First-principles data

* zirconium silicon sulfide (ZrSiS) [No. 129]: DFT-PBEsol lowest ω_opt(Γ) (< 0 if imaginary) 133.8 cm⁻¹, mean linear expansion coefficient α at 300 K 7.769 ×10⁻⁶ K⁻¹, linear thermal expansion coefficient perpendicular to the c axis at 300 K 7.188 ×10⁻⁶ K⁻¹, linear expansion coefficient α∥c at 300 K 8.931 ×10⁻⁶ K⁻¹, Grüneisen parameter at 300 K 1.505, constant-pressure heat capacity at 300 K 65.85 J/(mol K)
* ordered Cd0.5Zn0.5Se [No. 160]: PET-OMAD-S (machine-learned potential) lowest ω_opt(Γ) (< 0 if imaginary) 42.45 cm⁻¹, mean linear expansion coefficient α at 300 K 6.046 ×10⁻⁶ K⁻¹, Grüneisen parameter at 300 K 0.634, constant-pressure heat capacity at 300 K 47.96 J/(mol K), third-law entropy at 298.15 K 79.16 J/(mol K)
* ordered Hg0.5Zn0.5Te [No. 160]: DFT-PBEsol lowest ω_opt(Γ) (< 0 if imaginary) 27.52 cm⁻¹, mean linear expansion coefficient α at 300 K 7.558 ×10⁻⁶ K⁻¹, Grüneisen parameter at 300 K 0.790, constant-pressure heat capacity at 300 K 48.88 J/(mol K), third-law entropy at 298.15 K 93.98 J/(mol K)
* TiNi2Al [Fm-3m]: DFT-PBEsol lowest ω_opt(Γ) (< 0 if imaginary) 117.1 cm⁻¹, mean linear expansion coefficient α at 300 K 10.90 ×10⁻⁶ K⁻¹, Grüneisen parameter at 300 K 1.877, constant-pressure heat capacity at 300 K 94.92 J/(mol K), third-law entropy at 298.15 K 116.68 J/(mol K)
* LiRhAl2 [No. 225]: DFT-PBEsol lowest ω_opt(Γ) (< 0 if imaginary) 215.5 cm⁻¹, mean linear expansion coefficient α at 300 K 11.52 ×10⁻⁶ K⁻¹, Grüneisen parameter at 300 K 1.658, constant-pressure heat capacity at 300 K 87.96 J/(mol K), third-law entropy at 298.15 K 94.68 J/(mol K)
* defect chalcopyrite cadmium gallium telluride (CdGa2Te4): PET-OMAD-S (machine-learned potential) lowest ω_opt(Γ) (< 0 if imaginary) 50.82 cm⁻¹, mean linear expansion coefficient α at 300 K 9.681 ×10⁻⁶ K⁻¹, Grüneisen parameter at 300 K 0.652, constant-pressure heat capacity at 300 K 169.89 J/(mol K), third-law entropy at 298.15 K 308.56 J/(mol K)
* Heusler ScNi2Ga: PET-OMAD-S (machine-learned potential) lowest ω_opt(Γ) (< 0 if imaginary) 121.1 cm⁻¹, mean linear expansion coefficient α at 300 K 14.63 ×10⁻⁶ K⁻¹, Grüneisen parameter at 300 K 2.059, constant-pressure heat capacity at 300 K 96.48 J/(mol K), third-law entropy at 298.15 K 133.08 J/(mol K)
* YNi2Si2 [No. 139]: DFT-PBEsol lowest ω_opt(Γ) (< 0 if imaginary) 139.6 cm⁻¹, mean linear expansion coefficient α at 300 K 9.729 ×10⁻⁶ K⁻¹, Grüneisen parameter at 300 K 1.680, constant-pressure heat capacity at 300 K 114.35 J/(mol K), third-law entropy at 298.15 K 133.10 J/(mol K)
* Zr2HfC3 [No. 139]: PET-OMAD-S (machine-learned potential) lowest ω_opt(Γ) (< 0 if imaginary) 133.8 cm⁻¹, mean linear expansion coefficient α at 300 K 4.415 ×10⁻⁶ K⁻¹, Grüneisen parameter at 300 K 1.190, constant-pressure heat capacity at 300 K 115.38 J/(mol K), third-law entropy at 298.15 K 114.18 J/(mol K)
* alpha-MoB2 [P6/mmm], at 15 GPa: PET-OMAD-S (machine-learned potential) lowest ω_opt(Γ) (< 0 if imaginary) 357.1 cm⁻¹, mean linear expansion coefficient α at 300 K 8.835 ×10⁻⁶ K⁻¹, Grüneisen parameter at 300 K 2.693, constant-pressure heat capacity at 300 K 49.86 J/(mol K), third-law entropy at 298.15 K 43.20 J/(mol K) [experimental value: MoB2 (AlB2 type, P6/mmm) at ambient pressure: linear thermal expansion coefficient 7.7 10⁻⁶/K]
* hcp hafnium metal (Hf): DFT-PBEsol lowest ω_opt(Γ) (< 0 if imaginary) 78.99 cm⁻¹, mean linear expansion coefficient α at 300 K 6.550 ×10⁻⁶ K⁻¹, Grüneisen parameter at 300 K 1.172, constant-pressure heat capacity at 300 K 25.18 J/(mol K), third-law entropy at 298.15 K 44.83 J/(mol K) [experimental value: linear thermal expansion coefficient 5.9 10⁻⁶/K (α (hcp), 273 to 873 K, isotropic average), Grüneisen parameter 0.98, heat capacity 26.2 J/(mol K) (273 to 373 K, mean over range), standard entropy 43.6 J/(mol K) (298 K)]
* aluminium niobate (AlNbO4) [No. 15]: PET-OMAD-S (machine-learned potential) lowest ω_opt(Γ) (< 0 if imaginary) 169.4 cm⁻¹, mean linear expansion coefficient α at 300 K 8.733 ×10⁻⁶ K⁻¹, Grüneisen parameter at 300 K 1.811, constant-pressure heat capacity at 300 K 106.74 J/(mol K), third-law entropy at 298.15 K 85.80 J/(mol K) [experimental value: AlNbO4 (C2/m): heat capacity 98.88 J/(mol K) (polycrystal, 273 K, DSC)]
* hexagonal gallium(III) nitride (GaN): DFT-PBEsol lowest ω_opt(Γ) (< 0 if imaginary) 137.9 cm⁻¹, mean linear expansion coefficient α at 300 K 3.853 ×10⁻⁶ K⁻¹, linear thermal expansion coefficient perpendicular to the c axis at 300 K 3.927 ×10⁻⁶ K⁻¹, linear expansion coefficient α∥c at 300 K 3.704 ×10⁻⁶ K⁻¹, Grüneisen parameter at 300 K 0.838, constant-pressure heat capacity at 300 K 35.64 J/(mol K) [experimental value: linear thermal expansion coefficient 5.59 10⁻⁶/K (hexagonal), linear thermal expansion coefficient 5.59 10⁻⁶/K (hexagonal, in the basal plane), linear thermal expansion coefficient 3.17 10⁻⁶/K (along c, 300 K), heat capacity 35.16 J/(mol K) (300 K, handbook value)]
* dolomite-type CdMgC2O6 [No. 148]: PET-OMAD-S (machine-learned potential) lowest ω_opt(Γ) (< 0 if imaginary) 124.7 cm⁻¹, mean linear expansion coefficient α at 300 K 9.703 ×10⁻⁶ K⁻¹, Grüneisen parameter at 300 K 1.150, constant-pressure heat capacity at 300 K 159.1 J/(mol K), third-law entropy at 298.15 K 164.6 J/(mol K)
* chalcopyrite silver indium ditelluride (AgInTe2): DFT-PBEsol lowest ω_opt(Γ) (< 0 if imaginary) 30.35 cm⁻¹, mean linear expansion coefficient α at 300 K 5.447 ×10⁻⁶ K⁻¹, Grüneisen parameter at 300 K 0.596, constant-pressure heat capacity at 300 K 97.56 J/(mol K), third-law entropy at 298.15 K 189.40 J/(mol K) [experimental value: linear thermal expansion coefficient 5.5 10⁻⁶/K]
* C54-titanium disilicide (TiSi2), at p = 12 GPa: DFT-PBEsol lowest ω_opt(Γ) (< 0 if imaginary) 205.2 cm⁻¹, mean linear expansion coefficient α at 300 K 6.400 ×10⁻⁶ K⁻¹, Grüneisen parameter at 300 K 1.437, constant-pressure heat capacity at 300 K 63.00 J/(mol K), third-law entropy at 298.15 K 54.93 J/(mol K) [experimental value: TiSi2 (Fddd) at ambient pressure: heat capacity 65.5 J/(mol K) (298.15 K); TiSi2 (orthorhombic, Fddd) at ambient pressure: linear thermal expansion coefficient 10.4 10⁻⁶/K, standard entropy 61.1 J/(mol K) (298 K)]
* ordered AlP0.75Sb0.25 [No. 160]: DFT-PBEsol lowest ω_opt(Γ) (< 0 if imaginary) 51.77 cm⁻¹, mean linear expansion coefficient α at 300 K 0.582 ×10⁻⁶ K⁻¹, Grüneisen parameter at 300 K 0.082, constant-pressure heat capacity at 300 K 42.76 J/(mol K), third-law entropy at 298.15 K 52.20 J/(mol K)
* Heusler HfAu2In: PET-OMAD-S (machine-learned potential) lowest ω_opt(Γ) (< 0 if imaginary) 85.52 cm⁻¹, mean linear expansion coefficient α at 300 K 13.65 ×10⁻⁶ K⁻¹, Grüneisen parameter at 300 K 2.590, constant-pressure heat capacity at 300 K 101.12 J/(mol K), third-law entropy at 298.15 K 196.04 J/(mol K)
* Ga2InAs2Sb [No. 119]: PET-OMAD-S (machine-learned potential) lowest ω_opt(Γ) (< 0 if imaginary) 54.90 cm⁻¹, mean linear expansion coefficient α at 300 K 6.602 ×10⁻⁶ K⁻¹, Grüneisen parameter at 300 K 0.722, constant-pressure heat capacity at 300 K 142.80 J/(mol K), third-law entropy at 298.15 K 226.02 J/(mol K)
* Mg2PI [R-3m]: PET-OMAD-S (machine-learned potential) lowest ω_opt(Γ) (< 0 if imaginary) 29.45 cm⁻¹, mean linear expansion coefficient α at 300 K 20.75 ×10⁻⁶ K⁻¹, linear thermal expansion coefficient perpendicular to the c axis at 300 K 16.30 ×10⁻⁶ K⁻¹, linear expansion coefficient α∥c at 300 K 29.65 ×10⁻⁶ K⁻¹, Grüneisen parameter at 300 K 1.714, constant-pressure heat capacity at 300 K 95.64 J/(mol K)
* ε-titanium dihydride (TiH2) [No. 139], at p = 12 GPa: DFT-PBEsol lowest ω_opt(Γ) (< 0 if imaginary) 1256 cm⁻¹, mean linear expansion coefficient α at 300 K 3.913 ×10⁻⁶ K⁻¹, Grüneisen parameter at 300 K 1.027, constant-pressure heat capacity at 300 K 25.968 J/(mol K), third-law entropy at 298.15 K 25.029 J/(mol K) [experimental value: TiH2 (Fm-3m) at ambient pressure: linear thermal expansion coefficient 12.53 10⁻⁶/K (powder, 303 to 673 K, in-situ EXAFS); TiH2 (I4/mmm) at ambient pressure: heat capacity 30.3 J/(mol K) (298.15 K), standard entropy 29.7 J/(mol K) (298.15 K)]
* calcium dichloride (CaCl2) [No. 225]: DFT-PBEsol lowest ω_opt(Γ) (< 0 if imaginary) 159.4 cm⁻¹, mean linear expansion coefficient α at 300 K 25.95 ×10⁻⁶ K⁻¹, Grüneisen parameter at 300 K 2.091, constant-pressure heat capacity at 300 K 74.79 J/(mol K), third-law entropy at 298.15 K 105.93 J/(mol K) [experimental value: CaCl2 (Pnnm): linear thermal expansion coefficient 22.3 10⁻⁶/K (300 to 463 K), standard entropy 104.6 J/(mol K); CaCl2 (α): heat capacity 72.8 J/(mol K) (298.15 K)]
* LiI [P63mc]: DFT-PBEsol lowest ω_opt(Γ) (< 0 if imaginary) 27.70 cm⁻¹, average high-frequency dielectric constant 3.289, mean linear expansion coefficient α at 300 K 19.11 ×10⁻⁶ K⁻¹, linear thermal expansion coefficient perpendicular to the c axis at 300 K 22.90 ×10⁻⁶ K⁻¹, Grüneisen parameter at 300 K 0.766, constant-pressure heat capacity at 300 K 46.82 J/(mol K) [experimental value: LiI (Fm-3m): linear thermal expansion coefficient 59 10⁻⁶/K, heat capacity 51.04 J/(mol K) (298 K); LiI (NaCl structure, Fm-3m): linear thermal expansion coefficient 59 10⁻⁶/K (298 K, dilatometer); LiI (phase not stated): electronic permittivity 3.8 (4 K); LiI (rock salt, Fm-3m): Grüneisen parameter 2.26 (single crystal, 295 K, thermodynamic)]
* TaIrCo2 [No. 123]: PET-OMAD-S (machine-learned potential) lowest ω_opt(Γ) (< 0 if imaginary) 127.0 cm⁻¹, mean linear expansion coefficient α at 300 K 5.999 ×10⁻⁶ K⁻¹, Grüneisen parameter at 300 K 1.651, constant-pressure heat capacity at 300 K 94.16 J/(mol K), third-law entropy at 298.15 K 121.36 J/(mol K)
* CaAl2Si2-type BaMg2As2: DFT-PBEsol lowest ω_opt(Γ) (< 0 if imaginary) 91.75 cm⁻¹, mean linear expansion coefficient α at 300 K 12.72 ×10⁻⁶ K⁻¹, linear thermal expansion coefficient perpendicular to the c axis at 300 K 11.61 ×10⁻⁶ K⁻¹, linear expansion coefficient α∥c at 300 K 14.96 ×10⁻⁶ K⁻¹, Grüneisen parameter at 300 K 1.267, constant-pressure heat capacity at 300 K 119.25 J/(mol K)
* matlockite-type SrFCl [No. 129]: DFT-PBEsol lowest ω_opt(Γ) (< 0 if imaginary) 104.6 cm⁻¹, mean linear expansion coefficient α at 300 K 22.14 ×10⁻⁶ K⁻¹, linear thermal expansion coefficient perpendicular to the c axis at 300 K 26.07 ×10⁻⁶ K⁻¹, linear expansion coefficient α∥c at 300 K 14.29 ×10⁻⁶ K⁻¹, Grüneisen parameter at 300 K 1.798, constant-pressure heat capacity at 300 K 72.33 J/(mol K)
* L21 TiCu2Al: PET-OMAD-S (machine-learned potential) lowest ω_opt(Γ) (< 0 if imaginary) 132.2 cm⁻¹, mean linear expansion coefficient α at 300 K 13.83 ×10⁻⁶ K⁻¹, Grüneisen parameter at 300 K 1.884, constant-pressure heat capacity at 300 K 94.40 J/(mol K), third-law entropy at 298.15 K 124.28 J/(mol K)
* rutile-type iridium dioxide (IrO2), at p = 6 GPa: PET-OMAD-S (machine-learned potential) lowest ω_opt(Γ) (< 0 if imaginary) 144.7 cm⁻¹, mean linear expansion coefficient α at 300 K 1.853 ×10⁻⁶ K⁻¹, Grüneisen parameter at 300 K 0.624, constant-pressure heat capacity at 300 K 50.97 J/(mol K), third-law entropy at 298.15 K 48.81 J/(mol K) [experimental value: IrO2 (P42/mnm) at ambient pressure: linear thermal expansion coefficient 1.7 10⁻⁶/K (along c, 300 K), heat capacity 57.3 J/(mol K) (298 K); IrO2 (tetragonal, P42/mnm) at ambient pressure: standard entropy 51 J/(mol K) (298 K)]
* SrCd2As2 [No. 164]: DFT-PBEsol lowest ω_opt(Γ) (< 0 if imaginary) 60.10 cm⁻¹, mean linear expansion coefficient α at 300 K 14.80 ×10⁻⁶ K⁻¹, linear thermal expansion coefficient perpendicular to the c axis at 300 K 12.21 ×10⁻⁶ K⁻¹, linear expansion coefficient α∥c at 300 K 19.99 ×10⁻⁶ K⁻¹, Grüneisen parameter at 300 K 1.462, constant-pressure heat capacity at 300 K 123.30 J/(mol K)
* Al3Pt [No. 223]: DFT-PBEsol lowest ω_opt(Γ) (< 0 if imaginary) 88.63 cm⁻¹, mean linear expansion coefficient α at 300 K 20.66 ×10⁻⁶ K⁻¹, Grüneisen parameter at 300 K 3.365, constant-pressure heat capacity at 300 K 97.56 J/(mol K), third-law entropy at 298.15 K 137.24 J/(mol K)
* CaMg2Bi2 [P-3m1]: PET-OMAD-S (machine-learned potential) lowest ω_opt(Γ) (< 0 if imaginary) 57.94 cm⁻¹, mean linear expansion coefficient α at 300 K 18.40 ×10⁻⁶ K⁻¹, linear thermal expansion coefficient perpendicular to the c axis at 300 K 14.06 ×10⁻⁶ K⁻¹, linear expansion coefficient α∥c at 300 K 27.08 ×10⁻⁶ K⁻¹, Grüneisen parameter at 300 K 1.459, constant-pressure heat capacity at 300 K 122.45 J/(mol K)
* LiCu2Si [Fm-3m]: DFT-PBEsol lowest ω_opt(Γ) (< 0 if imaginary) 139.3 cm⁻¹, mean linear expansion coefficient α at 300 K 17.54 ×10⁻⁶ K⁻¹, Grüneisen parameter at 300 K 1.968, constant-pressure heat capacity at 300 K 90.16 J/(mol K), third-law entropy at 298.15 K 108.00 J/(mol K)